DFT results

r2SCAN predicts that Pd5ScSe (P4/mmm) has a density of states at the Fermi energy of 0.52 per eV per atom.
r2SCAN predicts that Pd2PtAu3 (P-1) has an E_f of -0.1 eV/atom.
r²SCAN+U predicts that CaFe3La2O9 (Pnma) has a Ca-site Vzz of -2.16 ×10²¹ V/m², an EFG asymmetry (Ca) of 0.63, an absolute value of eQV_zz/h at the calcium nucleus of 2.14 MHz and a highest Ca NQR frequency of 0.439 MHz.
r2SCAN predicts that zincospiroffite (O8Te3Zn2) has an E_f of -1.3 eV/atom. When it is measured, the formation enthalpy is -1722 kJ/mol (powder, 298.15 K, acid-solution calorimetry in 5 N HCl).
r²SCAN+rVV10 predicts that CaMgP2Se6 (R3) has an E_f of -0.9 eV/atom.
r2SCAN gives Fe incorporated on the vanadium sublattice (Fe_V) in a sheet of Se6TiV2 (1 in every 6 substituted) (remark: doubtful) a density of states within about 0.4 eV of the Fermi energy of 0.328 states/eV per atom, a spin polarization near the Fermi level of 43.02 %, a net spin magnetisation per cell of 4.036 μ_B and a maximum local spin moment of 1.480 μ_B.
r2SCAN predicts that BiGaO6Te (P312) has a per-axis rms displacement of Bi atoms from equilibrium at 0 K of 0.032 Å, a per-axis rms displacement of Ga atoms from equilibrium at 0 K of 0.037 Å, a per-axis rms displacement of Te atoms from equilibrium at 0 K of 0.029 Å and a per-axis rms displacement of O atoms from equilibrium at 0 K of 0.055 Å.
r2SCAN predicts that ZnInGaSe2S2 (P1) (remark: signs depend on the cell's orientation) has a piezo coefficient d31 of -1.8 pC/N, a piezo coefficient d32 of 1.8 pC/N, a piezo coefficient d33 of 0.0 pC/N, a piezo coefficient d34 of 0.5 pC/N, a piezo coefficient d35 of -1.1 pC/N and a piezo coefficient d36 of 6.8 pC/N.
r²SCAN+U predicts that BaCr10O15 (Cmce) has an average Bader volume per Ba atom of 22.8 Å^3, an average Bader volume per Cr atom of 7.9 Å^3 and an average Bader volume per O atom of 11.6 Å^3.
r2SCAN predicts that In2Sr3Zn3 (Cmcm) has a shortest Zn–Zn distance of 2.71 Å, a distance between the nearest zinc and indium atoms of 2.79 Å and a distance between the nearest strontium and zinc atoms of 3.28 Å.
r²SCAN+rVV10 gives CaYSb (I4/mmm) an interband part of Im ε(ω) at a photon energy of 3 eV of 13 and an interband part of Im ε(ω) at a photon energy of 5 eV of 9.1.
r²SCAN+rVV10 gives thallium carbonate (C2/m) a mean atomic volume of 17 Å³/atom.
HSE03 gives YAl (Cmcm) (remark: doubtful: it relaxed to a cell whose proportions differ from the given one's by over 8%) a lowest zone-center optical phonon frequency (negative if imaginary) of 125.1 cm^-1.
r2SCAN gives CaSi4Y2Zn4 (Immm) an ε′(633 nm) of 6.6 and an imaginary part of the relative permittivity at 633 nm of 19.
r2SCAN gives Ba2In3Pt4 (Cmce) an interband part of Im ε(ω) at a photon energy of 3 eV of 11 and an interband part of Im ε(ω) at a photon energy of 5 eV of 6.5.
r2SCAN predicts that FeMn2 (I4/mmm) has a reflectance dip wavelength of 480 nm and a reflectance at the local minimum of the reflection spectrum of 53 %.
r2SCAN gives double perovskite IrMgO6Pr2 a Mg-site Vzz of 0.62 ×10²¹ V/m², an EFG asymmetry (Mg) of 0.45, an absolute value of eQV_zz/h at the magnesium nucleus of 2.98 MHz and a highest Mg NQR frequency of 0.863 MHz.
r²SCAN+rVV10 predicts that CuInS2(101) with a CuInSe2(101) overlayer, coincidence cell 2 has a work of separation per unit interface area of 1.35 J/m2, a minimum distance across the interface of 2.24 Å and an interface dipole of -0.17 eV.
r2SCAN gives Sr2Ni2Ir (C2/c) an average Bader volume per Sr atom of 19.6 Å^3, an average Bader volume per Ni atom of 20.3 Å^3 and an average Bader volume per Ir atom of 29.8 Å^3.
PBEsol gives CuH4Pd4 (I4/m) a shear modulus of 33 GPa and a Young's modulus (Y) of 94 GPa.
r2SCAN predicts that Sr2Sc2O5 (C2/m) has a distance between the nearest scandium and oxygen atoms of 1.95 Å and a distance between the nearest strontium and oxygen atoms of 2.47 Å.
r2SCAN predicts that Na2Zn2Si2O7 (Ama2) (at 600 K) has a third- to second-order force ratio F3/F2 in percent at classical thermal displacements of 22, a % of heat-carrying phonon scattering from 4ph processes of 25 and a percentage contribution of tunneling to thermal conductivity of 37.
r2SCAN predicts that the (10-10) surface of BaZnO2 (P3121) (ending in ZnO over ZnO, from the bulk band edges) has an E_vac − E_VBM of 5.4 eV.
r²SCAN+rVV10 gives NdRbTe2 (R-3m) a Te 5p-band center vs. VBM (occupied states) of -1.49 eV.
r²SCAN+U predicts that NiO6PbSr3 (R-3c) (for T = 600 K) has a wavenumber below which vibrational modes carry 50% of the heat current of 52 cm^-1 and a wavenumber below which vibrational modes carry 90% of the heat current of 180 cm^-1.
HSE06 predicts that a (110) slab of perovskite strontium tantalum oxynitride (top layer Sr2O2, then O, from the bulk band edges) has an E_vac − E_VBM of 2.7 eV.
r2SCAN predicts that Y3Mg3PdCu2 (P-62m) has a reflectance dip wavelength of 420 nm and a reflectance at the local minimum of the reflection spectrum of 41 %.
r2SCAN gives YSi (Pnma) an average Bader volume per Y atom of 16.9 Å^3 and an average Bader volume per Si atom of 26.5 Å^3.
r2SCAN predicts that GePt9Sn2 (P4/mmm) has a mean imaginary dielectric constant ε₂ due to interband transitions at wavelengths of 800 to 2500 nm of 18.
r²SCAN+rVV10 shifted to the HSE06 gap predicts that BiEu2K2Sb (P4mm) has a theoretical onset–gap separation (E_onset − E_gap) of 0.05 eV, a lowest photon energy with direct absorption coefficient α_dir ≥ 10 μm⁻¹ of 1.69 eV, an absorption coefficient at 589 nm from direct transitions of 8.9 per μm and a limiting efficiency of a 0.5-micrometre-thick solar cell based on the direct absorption spectrum of 31.2 %.
PET-OMat-S (machine-learned potential) predicts that ordered Hf2.5Ti1.5Cr3 (Pm) has an incompressibility of 118 GPa.
r2SCAN predicts that GaPt2RhSn2Y3 (Amm2) has an incompressibility of 117 GPa.